Formula & Symmetry & Functional & Estimated energy of the first Ce³⁺ 4f–5d absorption band [eV] \\
\hline
BaLaN$_{2}$O$_{3}$SiY & No. 69 & PBEsol ΔSCF, scaled to measurement & 2.25 \\
BBa$_{2}$IO$_{3}$ & No. 164 & r²SCAN+U ΔSCF, scaled to measurement & 3.55 \\